Calculated properties

We ran GGA-PBEsol on the (110) surface plane of tetragonal AlRh2Mo (P4/mmm, #123) (thickness t = 7.9 Å) and found that its theoretical band-gap energy is 0.00 eV.

We ran r2SCAN meta-GGA on La3PdZn (C2/m) and found that its energy width ΔE of the hyperbolic window is 0.00 eV and its mean imaginary part of the interband dielectric function from 800 to 2500 nm is 46.

When monoclinic Sn4Ba5 (C2/m, #12) is calculated with r2SCAN meta-GGA, the ΔH_f is -0.80 eV/atom.

We ran r2SCAN meta-GGA on Li3AlGeO5 (Pna21) and found that its elastic constant C11 is 162 GPa, its elastic constant C12 is 58.1 GPa, its elastic constant C13 is 49.7 GPa, its elastic constant C22 is 137 GPa, its elastic constant C23 is 49.4 GPa and its elastic constant C33 is 157 GPa.

We ran r2SCAN+rVV10 on SrMg4Sn2 (P42/mnm) and found that its cell volume per atom is 26.0 Å³ per atom.

When monoclinic Cu2H3F6 (C2/c, #15) is calculated with r2SCAN meta-GGA, the ΔH_f is -1.59 eV/atom.

We ran r2SCAN meta-GGA on Y2Pt4Zn3Al (P-4m2) and found that its interband part of Im ε(ω) at a photon energy of 0.5 eV is 69, its interband part of Im ε(ω) at a photon energy of 0.75 eV is 60, its interband part of Im ε(ω) at a photon energy of 1 eV is 36, its interband part of Im ε(ω) at a photon energy of 1.25 eV is 26, its interband part of Im ε(ω) at a photon energy of 1.5 eV is 18 and its interband part of Im ε(ω) at a photon energy of 2 eV is 13.

When monoclinic Co2P5O16 (P2/c, #13) is calculated with HSE06 hybrid DFT, the theoretical smallest direct gap is 1.26 eV.

We ran HSE06 hybrid DFT on Co2Si-type distrontium germanide and found that its cell volume per atom is 33.9 Å³ per atom. In experiments on it, the volume is 33.67 Å³/atom (diffraction).

When ZrTaC2 (P-3m1) (3 + 3 superlattice) is calculated with rMS-RPBEl, the density of states within about 0.4 eV of the Fermi energy is 0.247 states/eV per atom.

When a neutral Vac_Ag center (site 1 of 2) in tetragonal Ag3AuY4 (P4/mmm, #123) (32-site supercell, all Δμ = 0 relative to the elemental phases) is calculated with r2SCAN meta-GGA, the ΔE_f is 1.41 eV.

We ran r2SCAN meta-GGA on orthorhombic Fe2ZrCP (Cmcm, #63) and found that its PDOS(E_F) of zirconium 4d orbitals per eV per atom of Zr is 0.50, its PDOS(E_F) of iron 3d orbitals per eV per atom of Fe is 0.92, its PDOS(E_F) of carbon 2p orbitals per eV per atom of C is 0.12 and its PDOS(E_F) of phosphorus 3p orbitals per eV per atom of P is 0.070.

We ran PET-OMat-S (machine-learned potential) on tetragonal Al8Cu (I4/mmm, #139) and found that its bulk modulus B_0 is 79 GPa.

We ran r2SCAN with HSE06's shift on non-crystalline Se0.5Ge0.33Ga0.17 (remark: a learned potential made the glass) and found that its RI at 1550 nm is 3.489.

We ran r2SCAN meta-GGA on LaRh2Ir3 (P6/mmm) (remark: metallic, and in good metals electrons carry most of the heat) and found that its K/G is 2.47, its longitudinal elastic wave velocity (v_l) is 4.84 km s⁻¹, its S-wave velocity V_S is 2.48 km s⁻¹, its v_m is 2.78 km s⁻¹, its characteristic Debye temperature Θ is 319 K and its minimum lattice thermal conductivity κ_min is 0.81 W m-1 K-1.

When orthorhombic MgB2C2 (Pnnm, #58) is calculated with r2SCAN meta-GGA, the conduction-band effective mass is 0.63 mₑ.

When orthorhombic PbAgTl2Br5 (Cmc2_1, #36) is calculated with r2SCAN+rVV10, the ΔH_f is -0.87 eV/atom.

We ran r2SCAN meta-GGA on hexagonal Al2Ni3La (P6/mmm, #191) and found that its unscreened intraband plasma energy is 4.94 eV, its smallest principal Drude plasma energy ħω_p is 3.41 eV, its lowest-energy plasmon is 14.51 eV, its plasmonic quality factor −ε_1/ε_2 at 633 nm is 0.32, its total solar absorptance of an opaque surface is 40 % and its visible light transmittance of a 10 nm film is 40 %.

We ran r2SCAN+rVV10 with HSE06 band edges on Fd-3m LuRh2(100) on Fm-3m SrO(100) (remark: this method failed a lab check: a barrier's change between two metals on one substrate) and found that its Φ_Bn is 1.29 eV and its Φ_Bp is 3.48 eV.

When tetragonal AlBiO3 (I4/mcm, #140) is calculated with r2SCAN meta-GGA, the m*_DOS (electrons) is 0.41 mₑ, the 300 K effective density of conduction-band states N_C is 6.7e+18 per cm³, the E_CB2 − E_CB1 is 2.18 eV, the effective mass (holes) is 1.5 mₑ, the hole DOS effective mass is 3.0 mₑ and the effective density of states at the valence band edge at room temperature is 1.3e+20 per cm³.

When monoclinic Ga4SrO7 (C2/c, #15) is calculated with r2SCAN meta-GGA, the single-axis rms displacement u_rms (Sr, 298 K) is 0.092 Å, the single-axis rms displacement u_rms (Ga, 298 K) is 0.079 Å and the single-axis rms displacement u_rms (O, 298 K) is 0.100 Å.

When hexagonal HfSTe (P6_3mc, #186) is calculated with rev-vdW-DF2, the density of states within about 0.2 eV of the Fermi energy is 0.198 states/eV per atom.

When the (11-20) surface plane of rhombohedral ZnCaSbH (R3m, #160) (thickness t = 4.3 Å) is calculated with r2SCAN meta-GGA, the surface formation energy is 0.49 J/m².

We ran r2SCAN meta-GGA on CsAuF6 (R-3) and found that its ΔH_f is -1.72 eV/atom.